First-principles data

* MgYPdAg [R3m], on the lattice of MgLaPdAg: r²SCAN basal-plane resistivity due to electron-phonon scattering at 300 K 16.94 uOhm cm, c-axis resistivity due to electron-phonon scattering at 300 K 42.25 uOhm cm, electron-phonon coupling constant λ 0.482, mean free path le of conduction electrons at 300 K 6.184 nm
* AlLaGe [P6/mmm, No. 191]: GGA-PBEsol basal-plane resistivity due to electron-phonon scattering at 300 K 50.47 uOhm cm, c-axis resistivity due to electron-phonon scattering at 300 K 62.60 uOhm cm, electron-phonon coupling constant λ 0.496, mean free path le of conduction electrons at 300 K 5.479 nm [expt.: AlLaGe (body-centred tetragonal, LaPtSi type, I41md): resistivity 68 μΩ cm (single crystal, 300 K)]
* Ru2Ir [P63/mmc]: GGA-PBEsol basal-plane resistivity due to electron-phonon scattering at 300 K 7.235 uOhm cm, c-axis resistivity due to electron-phonon scattering at 300 K 6.899 uOhm cm, electron-phonon coupling constant λ 0.405, mean free path le of conduction electrons at 300 K 7.771 nm
* Sn4AuPd [P4/mmm, No. 123]: r²SCAN basal-plane resistivity due to electron-phonon scattering at 300 K 16.79 uOhm cm, c-axis resistivity due to electron-phonon scattering at 300 K 16.24 uOhm cm, electron-phonon coupling constant λ 0.631, mean free path le of conduction electrons at 300 K 7.282 nm